Calculated properties

1. Ir3MgSb3Ta2 in Cc, No. 9, N_Sb, at (0.27, 0.42, 0.75), Wyckoff 4a: r²SCAN with HSE06 band edges (remark: further charges may be stable) acceptor level (0/1-) above E_v 0.12 eV, acceptor level (0/1-) below E_c 1.41 eV
2. InPtTi2 in P4/mmm, No. 123: r2SCAN N(E_F) with SOC 0.56 per eV per atom
3. CuNdOTe in P4/nmm, No. 129: r²SCAN + SOC intrinsic S at T = 900 K (DOS scattering model) 561 μV/K
4. ordered Cs0.75K0.25AgO in P1, No. 1: GW (G0W0@r²SCAN) calculated band gap E_g 2.8 eV
5. Ga2MnS2Se2 in P1, No. 1: r2SCAN C24 -5.5 GPa, C25 1.6 GPa, C26 2.0 GPa, C34 -5.0 GPa, C35 0.1 GPa, C36 -0.1 GPa
6. stannite Ag2SnTe4Zn: r²SCAN+rVV10 (remark: without LO-TO splitting) highest Γ-point phonon frequency 191 1/cm
7. Ag2Cu2Rh3 in Cmcm, No. 63: PBEsol cell volume per atom 14 Å^3/atom
8. α-silver gallium oxide in R-3m, No. 166, (0001) in-plane biaxial strain of -3%: r2SCAN cell volume per atom 11 Å^3/atom [measured: unstrained AgGaO2 (Pna21): volume = 13.59 Å³/atom (293 K, diffraction)]